Calculated properties

r2SCAN+rVV10 gives triclinic Li4Cr2ReO7 in P1 a formation energy from the elements of -2.20 eV atom⁻¹.

r2SCAN predicts that tetragonal Ac2CdO4 in I4/mmm has a formation energy from the elements of -2.88 eV atom⁻¹.

r2SCAN predicts that monoclinic Cs3Hg6Sn4F23 in C2/m has a net magnetization of 0.00 μB/atom.

PBEsol predicts that Bi on the Si site (site 1 of 2) in tetragonal HfZrSi2O8 in I-4m2 (substitution level 1/6) has a net spin magnetization integrated over the cell of 1 μB and a largest local magnetic moment (spin contribution) of 0.252 μB.

r2SCAN+U gives hexagonal SrFe5NbO11 in P6_3mc a net magnetization of 0.00 μB/atom.

r2SCAN predicts that monoclinic Li4PbO4 in C2 has a formation energy from the elements of -1.69 eV atom⁻¹.

PBE0 predicts that zinc-blende HgTe has a calculated band gap Eg of 0.00 eV. Experimentally, it has a band gap of 0.0 eV (300 K).

PBE gives tetragonal VCo in P4/mmm a theoretical density of 7.79 g/cm³, an energy above the lowest-energy combination of other phases of 50 meV/atom, an atomisation energy per atom of 5.35 eV atom⁻¹ and a DOS at EF of 1.09 per eV per atom.

GLLB-SC predicts that cubic Na2S (under biaxial strain of +2% in the (001) plane) has a calculated band gap Eg of 5.55 eV.

PBE gives orthorhombic Li3FeO4 in Pmn2_1 a max. atomic moment of 1.93 μB, a magnetisation μ0M of 0.00 T and an energy by which FM order is favored over the best competing order of -5 meV per magnetic atom.

PBE predicts that layered LiCoO2 in R-3m has a calculated lowest direct bandgap of 1.164 eV.

PBE predicts that L12 ScAl3 in Pm-3m has an average DOS within approximately ±0.2 eV of the Fermi level of 0.329 states/eV per atom and an average Fermi velocity of 7.280 10⁵ m/s.

PBEsol predicts that zinc-blende ZnS (at 3 gigapascals) has a hole effective mass mh* harmonically averaged over directions of 0.358 mₑ, a shear modulus (VRH average) of 34.04 GPa, a Hill-averaged Young's modulus of 91.03 GPa, an elastic stiffness constant C11 of 119.9 GPa and an elastic stiffness constant C12 of 79.82 GPa. In the lab, ZnS (cubic (-43m), F-43m) at ambient pressure shows a C11 of 99.8 GPa (single crystal). In the lab, ZnS (zincblende, F-43m) at ambient pressure shows a hole mass of 0.59 m_e (300 K), a Young's modulus of 75 GPa and a C12 of 65.3 GPa (300 K). In the lab, ZnS (β, F-43m) at ambient pressure shows a shear modulus of 31.2 GPa.

PBEsol predicts that L12 LaTl3 in Pm-3m has a unit-cell parameter a of 4.791 angstrom, a theoretical density of 11.35 g/cm³ and a mean nearest-neighbour (NN) spacing of 3.388 angstrom. In the lab, it shows a = 4.799 Å (experimental value quoted from Havinga et al. 1970).

HSE06 predicts that monoclinic RbNaZnO2 in C2/c has a calculated band gap Eg of 3.44 eV.

r2SCAN gives TbRh2CuB2 in Cmmm an atomic volume of 12.7 Å3/atom.

r2SCAN gives rhombohedral YAlF6 in R-3 a compression modulus of 11 GPa.

r2SCAN gives tetragonal SrRu2P2 in I4/mmm (remark: doubtful: it includes the strain energy of another functional's geometry) a formation energy from the elements of -1.02 eV atom⁻¹.

r2SCAN gives cubic CsBeTaO4 in F-43m a theoretical density of 4.96 g/cm³, an energy above the lowest-energy combination of other phases of 49 meV/atom and an atomisation energy per atom of 6.22 eV atom⁻¹.

r2SCAN predicts that orthorhombic RbFeBrCl2 in Ibam has an energy above the lowest-energy combination of other phases of 18 meV/atom.

rev-vdW-DF2 gives tetragonal Tl2ReNCl4 in P4mm an atomic volume of 26.7 Å3/atom.

r2SCAN+U gives delafossite CuFeO2 in R-3m a net magnetization of 0.00 μB/atom. In experiments on it, the saturation moment per atom is 1.25 μB (delafossite, rhombohedral, powder, in a saturating field, 8 K, pulsed-field magnetization).

r2SCAN gives cubic perovskite CsCdBr3 in Pm-3m a unit-cell parameter a of 5.545 angstrom, a theoretical density of 4.724 g/cm³ and a mean nearest-neighbour (NN) spacing of 3.002 angstrom. Measurements on it find a = 5.33 Å (diffraction). Measurements on CsCdBr3 (hexagonal, P63/mmc) find a density of 4.77 g/cm³.

DD-RSH-CAM with spin-orbit coupling predicts that orthorhombic Sr2SnSe3S in Ama2 has a calculated band gap Eg of 3.60 eV.

PBE predicts that C11b Ti2Pd has a theoretical density of 6.91 g/cm³, an energy above the lowest-energy combination of other phases of -39 meV/atom, an atomisation energy per atom of 5.21 eV atom⁻¹ and a DOS at EF of 0.63 per eV per atom.

PBEsol predicts that ZrOs in Pm-3m has an electron-phonon coupling constant λ of 0.128 and an electron MFP at room temperature of 49.39 nm.

LDA predicts that tetragonal NaMgAs in P4/nmm (+2% (001) biaxial strain, out-of-plane dimension fixed) has a hole effective mass mh* harmonically averaged over directions of 0.241 mₑ, a strain energy of 4.560 meV/atom and an average in-plane normal stress (+ tensile, − compressive) of 1.645 GPa.

r2SCAN predicts that tetragonal K2MnS2 in P4_2/mcm has a net magnetization of 0.00 μB/atom.

PBEsol gives L12 ZrIr3 a theoretical density of 18.22 g/cm³, a mean nearest-neighbour (NN) spacing of 2.781 angstrom, a unit-cell parameter a of 3.933 angstrom and a mean distance d_avg of the 12 nearest atoms from the Zr site of 2.781 angstrom. In experiments on it, a = 3.94 Å (L1_2).

r2SCAN gives orthorhombic CsHg2 in Imma a calculated band gap Eg of 0.00 eV.

r2SCAN+rVV10 gives emplectite (BiCuS2) a rigidity modulus of 27 GPa and a Young's modulus of elasticity of 70 GPa.

PBEsol gives tetragonal NiSi3P4 in I-42m (under biaxial strain of -4.5% in the (001) plane) (remark: without LO-TO splitting) an ω_max(Γ) of 532 cm⁻¹.